DFT results

According to PET-OMat-S (machine-learned potential), intermetallic Co4PdPt3 (I4/mmm) has an atomic volume of 13.4 Å³ per atom. At the revTPSS level, intermetallic Cu3Pt (I4/mmm) shows an atomic volume of 12.3 Å³ per atom. According to DFT-r2SCAN, MAX-phase Sc2GaC has an atomic volume of 17.2 Å³ per atom. In experiments on BaAg2SnS4 (I222), the volume is 24.78 Å³/atom (diffraction). At the DFT-r2SCAN level, BaAg2SnS4 (barium silver tin sulfide) (I222) shows an atomic volume of 25.4 Å³ per atom. According to PET-OMat-S (machine-learned potential), intermetallic Fe3Sn4 (C2/m) (at 4.5 GPa) has an atomic volume of 17.9 Å³ per atom. According to DFT-r2SCAN, intermetallic Ti3Bi (Cmcm) has an atomic volume of 18.8 Å³ per atom. At the r2SCAN+U level, LiSrMoF6 (lithium strontium molybdenum fluoride) (P312) shows an atomic volume of 14.4 Å³ per atom. At the r2SCAN+rVV10 level, C24H22Mn3N28 (C2) shows an atomic volume of 11.1 Å³ per atom.